Comparing methods with experiment: lattice constant c

NpRu2Si2 (I4/mmm): calculated: DFT (PBEsol) 9.536 Å | lab: 9.545 Å (diffraction)
Sr6Ga5N (R-3c): calculated: r2SCAN meta-GGA 40.28 Å | lab: 40.413 Å (trigonal)
UNiSb2 (P4/nmm): calculated: DFT (PBEsol) 8.892 Å | lab: 9.081 Å
Li3LaBi2 (P-3m1): calculated: DFT (PBEsol) 7.466 Å; HSE06 hybrid DFT 7.565 Å | lab: 7.543 Å (200 K, diffraction)